{"formula": "AlN", "case": "hafnium–scandium defect pair (Hf_{Al}–Sc_{Al})", "xc": "HSE06", "(+/0) thermodynamic transition level above the valence band edge [eV]": 4.43, "(+/0) thermodynamic transition level below the conduction band edge [eV]": 1.17, "(0/-) thermodynamic transition level above the valence band edge [eV]": 5.19, "(0/-) thermodynamic transition level below the conduction band edge [eV]": 0.40}
{"formula": "β-Ga0.75Al1.25O3/β-Ga1.75Al0.25O3 heterojunction (substrate: β-Ga0.75Al1.25O3(001))", "xc": "a dielectric-dependent hybrid + SOC", "remark": "this method failed a lab check: barrier for holes", "valence band offset ΔEv (positive if lower in the second layer) [eV]": -0.173}
{"formula": "monoclinic K₂NaGaBr₄", "sg": "P2/m", "xc": "r²SCAN+rVV10", "electron effective mass me* along the b direction [m_e]": 0.41, "electron effective mass at 8° from the c axis [m_e]": 0.58, "electron effective mass at 8° from the normal to the bc plane [m_e]": 2.2}
{"formula": "hexagonal Sc₃Cu₂Ag₃", "sg": "P6̄2m", "xc": "r²SCAN", "density of states at the Fermi level [per eV per atom]": 0.54}
{"formula": "C2H12F6N2Si", "sg": "C2/c", "xc": "r²SCAN+rVV10 shifted to the HSE06 gap", "n∞": 1.39, "ε∞": 1.93, "real refractive index (589 nm)": 1.40, "Δn(λ → ∞)": 0.007, "Δn at 589 nm": 0.007, "νd": 110}
{"formula": "Sn4AsTe7", "sg": "P-3m1", "xc": "r²SCAN+rVV10", "wavelength of the reflectance dip [nm]": 510, "reflectivity at the dip wavelength [%]": 56}
{"formula": "monoclinic Y₆ZnSe₂S₃", "sg": "C2/m", "xc": "r²SCAN", "mean Bader charge on yttrium atoms [e]": 1.71, "mean Bader charge on zinc atoms [e]": -2.13, "mean Bader charge on selenium atoms [e]": -1.58, "mean Bader charge on sulfur atoms [e]": -1.66}
{"formula": "trigonal HgZnCoF₆", "sg": "P3̄1c", "xc": "r²SCAN+U", "magnetization M [μ_B/atom]": 0.0}
{"formula": "V on N-terminated diamond(001)", "xc": "r²SCAN with HSE06 band edges", "remark": "this method failed its lab check", "φBn [eV]": 3.37, "φBp [eV]": 1.93}
{"formula": "SrMnOS", "sg": "Pnma", "xc": "r²SCAN", "ΔE_hull [meV per atom]": 4, "cohesive energy [eV per atom]": 4.89, "calculated density [g cm⁻³]": 3.93}
{"formula": "tetragonal Mn₃FeN₄", "sg": "I4̄2m", "xc": "HSE06", "theoretical band gap [eV]": 0.0}
{"formula": "24R-SiC", "case": "lithium-for-silicon substitution (Li_{Si}) (site 4 of 8), Li doping level: 3.12%", "xc": "r²SCAN", "total magnetization of the cell [μ_B]": 2.987, "maximum local spin moment [μ_B]": 0.432}
{"formula": "monoclinic Cs₂BaCdAs₂", "sg": "C2", "xc": "PBEsol", "ΔE vs. P4̄m2 order [meV per atom]": 2.590}
{"formula": "Rb3HSe2O8", "sg": "C2/c", "xc": "r²SCAN", "remark": "has imaginary modes; without LO-TO splitting", "highest Γ-point phonon frequency [cm-1]": 1575}
{"formula": "hexagonal HfAuGa (101̄0) surface", "sg": "P6̄m2", "case": "terminated by half a layer of Au over Ga and, on the other side, terminated by half a layer of Au over Hf", "xc": "r²SCAN", "averaged surface energy E_surf [J m-2]": 1.88, "mean surface stress (fxx + fyy)/2 (tension positive) [N/m]": 2.8}
{"formula": "tetragonal CoPtPdCu", "sg": "P4mm", "xc": "PBEsol+DMFT", "maximum dynamically screened moment of a d shell in the paramagnetic state [μ_B]": 1.762, "largest unscreened (instantaneous) d-shell local moment [μ_B]": 1.953}
{"formula": "orthorhombic Zn₂TaN₃", "sg": "Cmc2₁", "xc": "r²SCAN", "theoretical band gap [eV]": 2.7, "measured": "Zn2TaN3 (alloy, P63mc): band gap = 2.4 eV (film, UV-Vis absorption)"}
{"formula": "TaW2Mo", "sg": "Immm", "xc": "r²SCAN", "interband part of Im ε(ω) at a photon energy of 3 eV": 21, "interband part of Im ε(ω) at a photon energy of 5 eV": 20}
{"formula": "tetragonal Hf₂TiAlC", "sg": "P4/mmm", "xc": "r²SCAN", "mean Bader charge on hafnium atoms [e]": 1.25, "mean Bader charge on titanium atoms [e]": 1.20, "mean Bader charge on aluminum atoms [e]": -1.27, "mean Bader charge on carbon atoms [e]": -2.44}
{"formula": "rhombohedral SrHfAs₂", "sg": "R3̄m", "xc": "r²SCAN", "absorption cross section per unit volume of a small sphere in water from 400 to 700 nm [μm²/μm³]": 17, "absorption cross section per unit volume of a small sphere in water from 700 to 1350 nm [μm²/μm³]": 3.5}
{"formula": "hexagonal NaAcTe₂", "sg": "P6₃/mmc", "xc": "PET-MAD-S 1.6 (machine-learned potential)", "elastic stiffness constant C44 [GPa]": 3.85, "Poisson's ratio (Hill)": 0.337, "vL (polycrystal) [km s⁻¹]": 2.598, "polycrystalline shear wave velocity [km s⁻¹]": 1.290, "θD from the mean sound velocity [K]": 129.0}
{"formula": "trigonal SrFeRhO₆", "sg": "P312", "xc": "r²SCAN+U", "largest on-site spin moment (sphere-integrated) [μ_B]": 2.72}
{"formula": "HfAu9", "sg": "C2/m", "xc": "r²SCAN", "E_form [eV per atom]": -0.2}
{"formula": "tetragonal KRuRhAs₂", "sg": "I4̄m2", "xc": "r²SCAN", "Rh–As nearest-neighbor distance [Å]": 2.42, "Ru–As nearest-neighbor distance [Å]": 2.42, "K–As nearest-neighbor distance [Å]": 3.49}